{"compound": "ScAl6BN8", "space_group": "P3m1", "method": "DFT (r2SCAN)", "theoretical band gap [eV]": 3.17}
{"compound": "PdRh2Te4", "space_group": "C2/m", "method": "DFT (r2SCAN)", "DOS at EF [per eV per atom]": 0.46}
{"compound": "4H-ZnS", "space_group": "P63mc", "observed": "ZnS (β, F-43m): refractive index = 2.36 (single crystal, at 600 nm)", "method": "G0W0+BSE", "reflectance (589 nm) [%]": 19.10, "refractive index at 589 nm": 2.553}
{"compound": "Sc4NiC2Bi", "space_group": "P-6m2", "method": "DFT (r2SCAN)", "Vzz(Ni) [×10²¹ V/m²]": 7.96, "EFG asymmetry (Ni)": 0.00, "abs(CQ) for Ni [MHz]": 31.2, "frequency of the uppermost Ni NQR line [MHz]": 15.6, "Vzz(C) [×10²¹ V/m²]": 0.73, "EFG asymmetry (C)": 0.00}
{"compound": "TiNb2Pd", "space_group": "P4mm", "method": "DFT (r2SCAN)", "unscreened Drude plasma energy [eV]": 4.45, "smallest principal value of unscreened ħω_p [eV]": 3.47, "energy of the lowest-lying plasmon [eV]": 11.78, "−ε1/ε2 at 633 nm": 0.36, "solar absorptance at zero transmittance [%]": 34, "T_vis of a 10 nm film [%]": 18}
{"compound": "Cu3In3SiSe8", "space_group": "P-4", "system": "(100) surface, ending in half a plane of CuIn2 over 2 Se", "method": "r²SCAN+rVV10", "direction-averaged surface stress (tensile positive) [N/m]": 0.3}
{"compound": "Cs3Pb2MgF9", "space_group": "P-3m1", "method": "DFT (r2SCAN)", "valence-band separation Ev1 − Ev2 [eV]": 1.38}
{"compound": "Hf2Ta2Al3", "space_group": "P6/mmm", "method": "hybrid DFT (HSE06)", "frequency of the lowest Γ-point optical mode (negative values denote imaginary frequencies) [cm⁻¹]": 76.76}
{"compound": "CrNbN2", "space_group": "Cm", "method": "DFT-PBEsol", "ρ_calc [g/cm^3]": 7.505, "average nearest-neighbor distance [Å]": 2.087, "lattice parameter a [Å]": 5.004, "b-axis length [Å]": 2.953, "lattice parameter c [Å]": 5.424, "lattice parameter β (conventional cell) [deg]": 107.3}
{"compound": "Cr2IrB2", "space_group": "Pnnm", "system": "(100) face, outermost layer Cr, subsurface IrB2", "method": "DFT (r2SCAN)", "local magnetic moment of the topmost Cr atoms [μB]": 3.07}
{"compound": "P-3m1 BaMg2Sb2(10-11) on Cmce BaSiN2(010)", "method": "r²SCAN+rVV10 with HSE06 band edges", "Ev(BaMg2Sb2) - Ev(BaSiN2) [eV]": 0.94, "Ec(BaMg2Sb2) - Ec(BaSiN2) [eV]": -2.03}
{"compound": "Zr4PS5", "space_group": "C2/m", "method": "DFT (r2SCAN)", "theoretical band gap [eV]": 0.00}
{"compound": "Mg2HfCo9", "space_group": "R-3m", "method": "DFT (r2SCAN)", "ρ_calc [g/cm^3]": 8.10}
{"compound": "Cd2Ge2As3P", "space_group": "C2", "system": "C incorporated on the As sublattice, 4c site (0.25, 0.26, 0.72)", "method": "hybrid DFT (HSE06)", "E(0/−) - E_VBM [eV]": 0.02, "E_CBM - E(0/−) [eV]": 0.80}
{"compound": "CsCdMn2Br8", "space_group": "P-3", "method": "r²SCAN+U+rVV10", "average volume per atom [Å^3/atom]": 31.4}
{"compound": "Sc3NiCu2Zn3", "space_group": "P-62m", "method": "DFT (r2SCAN)", "spectral reflectance R(λ) at 450 nm [%]": 51, "spectral reflectance R(λ) at 550 nm [%]": 61, "spectral reflectance R(λ) at 633 nm [%]": 54, "spectral reflectance R(λ) at 650 nm [%]": 53}
{"compound": "Sr2Fe3O5", "space_group": "Cmmm", "system": "at the lattice parameters of Sr2Cu3O5", "method": "BEEF-vdW", "electronic density of states near the Fermi level (within about 0.2 eV) [states/eV per atom]": 0.566, "spin polarization ratio near the Fermi energy [%]": -73.51, "maximum spin magnetic moment on a single atom [μB]": 3.132}
{"compound": "In4SbAs3", "space_group": "P-43m", "method": "r²SCAN+rVV10", "DOS at EF [per eV per atom]": 0.002}
{"compound": "NiAl4", "space_group": "Imma", "method": "DFT (r2SCAN)", "modulus of rigidity (G) [GPa]": 53, "E-modulus [GPa]": 136}
{"compound": "pseudobrookite ferric titanate", "method": "a learned potential, harmonic, on a structure that the potential relaxed and DFT didn't", "frequency of the softest zone-centre optic mode with a machine-learning interatomic potential (negative when imaginary) [cm⁻¹]": 126, "highest zone-centre mode wavenumber from an ML force field neglecting LO/TO splitting [cm⁻¹]": 803, "lowest vibrational wavenumber among modes that double the unit cell (machine-learned force field, negative when imaginary) [cm⁻¹]": 69, "most negative phonon frequency (MLIP, 0 if no imaginary modes) [cm⁻¹]": 0, "highest phonon wavenumber calculated with a machine-learning force field [cm⁻¹]": 843, "average phonon frequency from a machine-learning interatomic potential [cm⁻¹]": 377}
{"compound": "CsAuPo", "space_group": "Pmma", "method": "r²SCAN+rVV10", "m*h,a [m₀]": 0.36, "b-axis hole effective mass [m₀]": 0.71, "hole effective mass along the c axis [m₀]": 0.72}
{"compound": "B3 zinc(II) oxide", "system": "+2.4% [001] uniaxial strain", "observed": "unstrained ZnO (P63mc): highest zone-centre phonon = 551.7 cm⁻¹ (single crystal, 10 K, inelastic neutron scattering)", "method": "PBEsol0", "remark": "without LO-TO splitting", "top zone-centre optical mode [cm⁻¹]": 416}
{"compound": "Ti3Co", "space_group": "Cmcm", "method": "DFT (r2SCAN)", "Vzz(Co) [×10²¹ V/m²]": 6.12, "EFG asymmetry (Co)": 0.07, "abs(CQ) for Co [MHz]": 62.2, "frequency of the uppermost Co NQR line [MHz]": 13.3}
{"compound": "Pd3Au", "space_group": "Imm2", "method": "DFT (r2SCAN)", "magnetic moment [Bohr magnetons per atom]": 0.22}